Computed values

G₀W₀@r2SCAN predicts that K2ReH9 (space group P-62m) (on the r2SCAN structure) has a calculated VBM–CBM gap of 7.95 eV.

DFT-HSE06 gives Fe6Ni5Pt (space group Cmmm) a calculated VBM–CBM gap of 0.00 eV.

In experiments on undoped YInO3 (P63cm), the band gap is 3.8 eV (powder, diffuse reflectance edge). DFT-HSE06 gives a random alloy of YInO3 (space group Ia-3) a calculated VBM–CBM gap of 3.82 eV.

As measured, InAs0.5Sb0.5 (alloy, zinc blende, F-43m) has a band gap of 0.11 eV (film, 5 K, magneto-infrared transmission). PBE0 gives ordered InAs0.5Sb0.5 (space group P-4m2) (remark: doubtful: the run may have ended in a false, metastable or unconverged electronic or spin state) a calculated VBM–CBM gap of 0.00 eV.

Experimentally, Al2Te3 (hexagonal, P63mc) has a band gap of 2.3 eV. DFT-HSE06 predicts that Al2Te3 (space group C2/c) has a calculated VBM–CBM gap of 0.00 eV.

DFT-HSE06 predicts that GeTiO3 (space group R-3) (remark: doubtful: it relaxed to a cell whose proportions differ from the given one's by over 8%) has a calculated VBM–CBM gap of 2.39 eV.

Measurements on GaPO4 (P3121) find a band gap of 7.1 eV. HISS predicts that GaPO4 (space group I-4) has a calculated VBM–CBM gap of 7.84 eV.

PBEsol+DMFT predicts that TiS2I2 (space group C2/m) has a calculated VBM–CBM gap of 0.86 eV.

B3LYP gives Cd2HgS2Te (space group Cm) (at 3 GPa) a calculated VBM–CBM gap of 1.28 eV.

DFT-HSE06 predicts that RbNa2Au3P2 (space group R-3m) has a calculated VBM–CBM gap of 0.83 eV.

r2SCAN+D3(BJ)-ATM gives the (110) surface of Mg2NbPd3 (space group P4/mmm) (10.3 Å film) a calculated VBM–CBM gap of 0.00 eV.

r2SCAN+rVV10 gives Y8GeSi3Te4 (space group R-3m) a calculated VBM–CBM gap of 0.00 eV.

DFT-HSE06 gives a disordered solid solution of Cu2V1.5As0.5O7 (space group C2/c) a calculated VBM–CBM gap of 3.58 eV.

DFT (LDA) predicts that H2InCl5 (space group P1) has a calculated VBM–CBM gap of 3.14 eV.

DFT-HSE06 gives Cs3Cd2Cl4F3 (space group Imm2) a calculated VBM–CBM gap of 4.70 eV.

DFT-r2SCAN gives Hf3Pt12Cu (space group P4/mmm) a calculated VBM–CBM gap of 0.00 eV.